Calculations on a two-dimensional crystal of Fe2AsI in P4mm (thickness of 2 layers) with rev-vdW-DF2 yield a cleavage energy of 0.59 J/m².
With PBEsol, we obtain for LuLi in Pm-3m (lattice parameters set to LuAu values) a calculated band gap of 0.00 eV.
Calculations on RbAg in Pm-3m with r2SCAN+rVV10 yield a density of 4.44 g/cm³, an energy above competing phases of 201 meV/atom, a cohesive energy of 1.80 eV/atom and a states at Fermi level of 0.11 per eV per atom.
With GLLB-SC, we obtain for BAlP2 in P-4m2 a hole mass (harmonic mean over directions) of 0.381 m_e.
With PBEsol, we obtain for hcp Sc a resistivity at 300 K of 41.4 μΩ cm. When it is measured, the resistivity is 61 μΩ cm (295 K).
Calculations on sulvanite Cu3NbSe4 in P-43m with PBE yield a calculated band gap of 1.37 eV. When Cu3NbSe4 (P-43m) is measured, the band gap is 2.14 eV (powder, optical absorption).
With PBEsol, we obtain for Al3As2Sb in I-4m2 (remark: doubtful) a mean electronic relative permittivity of 10.72 and a long-wavelength refractive index (mean over directions) of 3.274.
Calculations on Ba2FeTaO6 in P4/mmm with r2SCAN yield a largest atomic moment of 3.82 μB, a magnetisation of 0.00 T and a lead of parallel spins over the best other order of -211 meV per magnetic atom.
Calculations on La2CoMnO6 in C2/m with r2SCAN yield a density of 6.94 g/cm³, an energy above competing phases of -22 meV/atom and a cohesive energy of 6.11 eV/atom.
Calculations on SnAsPS in Pmn21 with r2SCAN+rVV10, averaged at 300 K yield a mean hole mass of 0.44 mₑ.
With PBEsol, we obtain for cubic BaSnO3 in Pm-3m (pressurized to 10 GPa) (remark: doubtful) a hole mass (harmonic mean over directions) of 0.930 m_e.
Calculations on LiSn2As2 in R-3m with r2SCAN yield a density of 5.51 g/cm³, an energy above competing phases of 7 meV/atom, a cohesive energy of 3.06 eV/atom and a states at Fermi level of 0.32 per eV per atom.
With r2SCAN, we obtain for NaAlTe2 in Pna21 a formation energy of -0.83 eV per atom.
With r2SCAN+rVV10 fit to orders, mean field, we obtain for MnRh2Se4 in Fd-3m (transition: Néel) a mean-field Néel temperature by the fit to orders of 326 K.
With r2SCAN, we obtain for Sc2InAl3Mg3O12 in Cm (biaxially strained by +1.5% in the (001) plane) a longest distance from O to its first shell of neighbours of 2.197 Å and a strain normal to the (001) plane of -1.290 %.
With r2SCAN, we obtain for Sr6La2NiC in P-3m1 a density of 3.53 g/cm³, a cohesive energy of 3.14 eV/atom and a states at Fermi level of 0.55 per eV per atom.